Compound, Symmetry, Theory, Superconducting gap [meV], London penetration depth [nm], Coherence length [nm], Sommerfeld coefficient with phonon enhancement [mJ/(K² mol of formula units)], States of both spins at Fermi level [per eV per atom], Plasma energy [eV], expt.
C40 TaSi₂, P6₂22, PBEsol with spin–orbit coupling, 0.066, 67, 980, 3.5, 0.36, 3.5, "Sommerfeld coefficient 3.21 mJ/(mol K²) (low-temperature specific heat), plasma energy 2.6 eV (Drude fit to optical constants)"